Computed values

With HSE, we obtain for the (110) MgAgAs-type LuPtSb surface (11.4 Å film) an E_vac − E_CBM of 3.64 eV.

Calculations on CoSi on ZnTe(110) with r²SCAN yield an interfacial energy σ of 1.96 J m-2.

With r²SCAN, we obtain for TiTaCrRu (P4mm, no. 99) a N(E_F) including spin-orbit coupling of 0.47 per eV per atom and a cohesive energy E_c including the spin-orbit interaction of 5.79 eV/atom.

Calculations on CoGa2TeO8 (Cmmm) with r2SCAN+U yield an abs(m_spin) on Co (SOC) of 0.81 Bohr magnetons.

With r²SCAN, we obtain for Nb2RhIr5 (Pbam, no. 55) an interband ε_2 at 0.5 eV of 18, an interband ε_2 at 0.75 eV of 25, an interband ε_2 at 1 eV of 37, an interband ε_2 at 1.25 eV of 39, an interband ε_2 at 1.5 eV of 27 and an interband ε_2 at 2 eV of 46.

With r2SCAN+U and HSE06, we obtain for ZnNiMnO4 (P4122, no. 91) (remark: signs depend on the cell's orientation) a piezoelectric constant d14 of -0.1 pC/N.

With r²SCAN, we obtain for LiMg2ReN4 (Pmn21, no. 31) a u_rms(Re) along a at 298 K of 0.060 angstrom, an rms displacement of Re along the b axis at 298 K of 0.057 angstrom, an rms displacement of Re along c at 298 K of 0.065 angstrom, a u_rms(N) along a at 298 K of 0.080 angstrom, an rms displacement of N along the b axis at 298 K of 0.079 angstrom and an rms displacement of N along c at 298 K of 0.086 angstrom.

With r²SCAN, we obtain for Y2Co (C2/m, no. 12) a formation enthalpy of -0.01 eV/atom.

With r²SCAN, we obtain for CaZrPt2As2 (P63/mmc, no. 194) an elastic stiffness C11 of 205 GPa, an elastic stiffness C12 of 159 GPa, an elastic stiffness C13 of 56.1 GPa, an elastic stiffness C33 of 119 GPa and an elastic stiffness C44 of 41.3 GPa.

Calculations on the monoclinic TaON(11-1)/monoclinic HfO2(11-1) heterojunction with r2SCAN+rVV10 with HSE06 band edges yield a valence band offset ΔE_v (positive if lower in HfO2) of 1.08 eV and a conduction band offset ΔE_c (positive if lower in HfO2) of -1.51 eV.

Calculations on Cs2KPaSe4 (P2/m, no. 10) with r2SCAN+rVV10 yield an electron density-of-states effective mass of 13 mₑ, an effective density of states at the conduction band edge at 300 K of 1.2e+21 cm^-3, an energy offset of the second conduction band from the first of 0.00 eV, a valence-band hole effective mass of 1.2 mₑ, a DOS effective mass m*_DOS (holes) of 1.2 mₑ and a 300 K effective density of valence-band states N_V of 3.4e+19 cm^-3.

With r2SCAN+U+rVV10, we obtain for Cs3NaV2Cl9 (C2/m) an electron density-of-states effective mass of 11 mₑ, an effective density of states at the conduction band edge at 300 K of 9.2e+20 cm^-3, a CB1–CB2 separation within the CBM spin channel of 1.98 eV, a valence-band hole effective mass of 16 mₑ, a DOS effective mass m*_DOS (holes) of 8.7 mₑ and a 300 K effective density of valence-band states N_V of 6.5e+20 cm^-3.

With HSE, we obtain for a (10-10) thin film of YbZnPb (about 8 Å thick) a calculated E_g of 0.00 eV.

Calculations on Hf3Pd4Ge2Si2 (C2/m) with HSE yield a DOS near E_F (about ±0.4 eV) of 0.228 states/eV per atom.

Calculations on La2HfZrGe2 (C2/m, no. 12) with HSE12s yield a DOS near E_F (about ±0.4 eV) of 1.060 states/eV per atom and an enthalpy of mixing ΔH_mix from the I4/mmm end members LaZrGe and LaHfGe of -0.913 meV atom⁻¹.

Calculations on Ta4Ga2C (Pbam, no. 55) with r²SCAN yield a principal EFG component V_zz at the Ga site of -9.28 ×10²¹ V/m², a η of the EFG at Ga of 0.61, an absolute value of the nuclear quadrupole coupling constant of gallium of 38.4 MHz, a maximum gallium nuclear quadrupole resonance (NQR) frequency of 20.4 MHz, a principal EFG component V_zz at the C site of -0.45 ×10²¹ V/m² and a η of the EFG at C of 0.42.

With GGA-PBEsol, we obtain for Ca6Cu2N4SO (I4/mmm, no. 139) a bulk elastic modulus of 85 GPa.

With r2SCAN+U, we obtain for Sr2MnPdO6 (R-3m, no. 166) a calculated E_g of 0.82 eV.

With GGA-PBEsol, we obtain for 9R-BaRuO3 (-3.6% uniaxial strain along [11-20]) a V/N of 13.2 Å^3/atom. Experimentally, unstrained BaRuO3 (R-3m) has a volume of 13.78 Å³/atom (diffraction).

With r²SCAN, we obtain for Co5Ga6 (Immm) a largest magnetic moment from the spin density integrated over an atomic sphere of 0.80 Bohr magnetons.

With GGA-PBEsol, we obtain for ScInSn (Cmcm) a DOS near E_F (about ±0.2 eV) of 0.549 states/eV per atom.

Calculations on Mn2Co5SiB2 (P4/mbm, no. 127) with r²SCAN yield a Mn-3d N(E_F) per eV per Mn atom of 0.32, a Co-3d N(E_F) per eV per Co atom of 0.52, a Si-3p N(E_F) per eV per Si atom of 0.16 and a B-2p N(E_F) per eV per B atom of 0.12.

Calculations on ZrTi4N6 (Cmcm, no. 63) with GGA-PBEsol yield a TCR at 300 K of 0.45 % per K, a specific electrical resistance at 77 K of 5.6 micro-ohm cm, a resistivity of a 8 nm nanowire along the most favorable of the three axes at 300 K of 59 micro-ohm cm, a current-weighted MFP at 300 K of 2.9 nm, a τ_Drude (300 K) of 6.3 fs and an electronic thermal conductivity from the Wiedemann–Franz law at 300 K of 9.9 W/m-K.

Calculations on CsAg2CeCl6 (R3) (on the lattice of CsNa2CeCl6) with GGA-PBEsol yield a min. optical phonon freq. at Γ (imag. as negative) of -27.28 cm-1.

Calculations on RbFeCl3·2H2O (Pcca) with r2SCAN+U yield a Θ_CW of -40 K.

With r2SCAN, with independent particles, we obtain for W4Fe5B6 (P4/mbm, no. 127) (gap: HSE06) a thickness giving an optical density (OD) of 3 at a wavelength of 193 nm of 48 nm, a refractive index n of the film at 193 nm of 2.07 and a k (film, λ = 193 nm) of 2.17.

With r2SCAN+U, we obtain for KCoRhF6 (P312) a 300 K effective density of valence-band states N_V of 3.7e+21 cm^-3, an energy separation to the next valence band of the same spin of 0.00 eV and a ΔE to VB top of opposite spin of 0.03 eV.

With r²SCAN, we obtain for the (0001) surface of Sr2GaSbO6 (R-3) a surface energy γ of 1.49 J m-2.

With GGA-PBEsol, we obtain for NaBiHf2O6 (Imm2, no. 44) (-1% uniaxial strain along [001]) (remark: without LO-TO splitting) a highest optical phonon frequency at Γ of 789 cm-1.

Calculations on negative charge carriers (e⁻) in Ba2Pd(AsO4)2 (C2/m, no. 12) with HSE06+SOC yield a Seebeck coefficient at 300 K and a carrier concentration of 1e+18 cm⁻³ of -704 μV K⁻¹, a Seebeck coefficient at 300 K and a carrier concentration of 1e+19 cm⁻³ of -506 μV K⁻¹, a Seebeck coefficient at 300 K and a carrier concentration of 1e+20 cm⁻³ of -307 μV K⁻¹ and a Seebeck coefficient at 300 K and a carrier concentration of 1e+21 cm⁻³ of -103 μV K⁻¹.

Calculations on Cs2Pd2PtSe4 (Fmmm, no. 69) (-0.75% biaxial strain in the (010) plane) with r²SCAN yield a min. optical phonon freq. at Γ (imag. as negative) of 45.38 cm-1, a mean high-frequency relative permittivity of 6.481 and a mean long-wavelength refractive index of 2.546.

With r2SCAN with HSE06 band edges, we obtain for V_N in Zr2N2Se (P63/mmc, no. 194) (in the growth that favours it most) (remark: further charges may be stable) a defect formation enthalpy with the Fermi energy at midgap of -0.04 eV.